First-principles data

At the r2SCAN meta-GGA level, orthorhombic AgTaS3 [Pnma] shows a ΔH_f of -0.8 eV atom⁻¹.

At the vdW-DF-cx level, YAu2 [I4/mmm] shows a ΔH_f of -0.9 eV atom⁻¹. In experiments on it, the formation enthalpy is -253.8 kJ/mol (high-temperature direct synthesis calorimetry).